When ORb2S3U in Immm is calculated with r2SCAN+rVV10, the EFG tensor eigenvalue V_zz for O is -2.03 ×10²¹ V/m², the (V_xx − V_yy)/V_zz at the O site is 0.93, the abs(C_Q) for O is 1.25 MHz and the highest-frequency O NQR line is 0.336 MHz.
We ran r2SCAN with HSE06 band edges on Al substituting for Zr (Al(Zr)) in reidite (O4SiZr) (remark: further charges may be stable) and found that its emission FWHM at room temperature for electron capture in charge state 0 is 0.72 eV.
When CsBiMn2Br8 in R32 is calculated with r2SCAN+U+rVV10, the distance to the convex hull is 114 meV atom⁻¹, the density ρ is 4.46 g/cm3 and the formation energy with SOC is -1.129 eV per atom.
We ran r2SCANh on CdGa4Sb4Te in R3m and found that its calculated smallest direct gap is 0.752 eV. When CdGa4Sb4Te (alloy, F-43m) is measured, the band gap is 0.8 eV (300 K, handbook value).
We ran r2SCAN+rVV10 with HSE06 band edges on ML MoSe2/Hf(10-10) (remark: this method failed a lab check: a barrier's change between two contacts, against spectra) and found that its Schottky barrier to the conduction band is 0.726 eV and its Schottky barrier to the valence band is 1.08 eV.
When monoclinic Al3B4GdO12 in C2 is calculated with r2SCAN shifted to the HSE06 gap, the long-wavelength index of refraction is 1.68, the ε_inf is 2.84, the real part of the complex refractive index at 589 nm is 1.69, the birefringence in the long-wavelength limit is 0.067, the optical birefringence at 589 nm is 0.069 and the Abbe number (ν_d) is 95.
When Cl2I4TeTl2 in C2/m is calculated with r2SCAN+rVV10, the average QTAIM charge of Tl is 0.70 e, the average QTAIM charge of Te is 1.22 e, the average QTAIM charge of I is -0.36 e and the average QTAIM charge of Cl is -0.60 e.
We ran r2SCAN on NZP-type BaO24P6Ti4(0001) (top layer Ti, then 3 O) and found that its outward relaxation of surface Ti atoms relative to the slab center is -0.49 angstrom.
We ran PBEsol on BrCl3PdTl2 in Amm2 (-0.8% [001] uniaxial strain) and found that its cell volume per atom is 30.2 Å³ per atom.
We ran r2SCAN+U on infinite-layer FeO2Sr in P4/mmm (temperature: 600 K) and found that its cubic force at classical thermal amplitudes (% of harmonic) is 23, its percent 4-phonon contribution to τ⁻¹ of heat-carrying phonons is 15 and its percentage contribution of tunneling to thermal conductivity is 10.
When LiNaS4Y2 in Imma is calculated with r2SCAN shifted to the HSE06 gap, the n (E ∥ a, λ = 589 nm) is 2.36, the refractive index along the b axis at 589 nm is 2.35 and the n (E ∥ c, λ = 589 nm) is 2.35.
We ran HSE06 on AgF8KY2 in P21/m and found that its calculated energy band gap is 5.67 eV.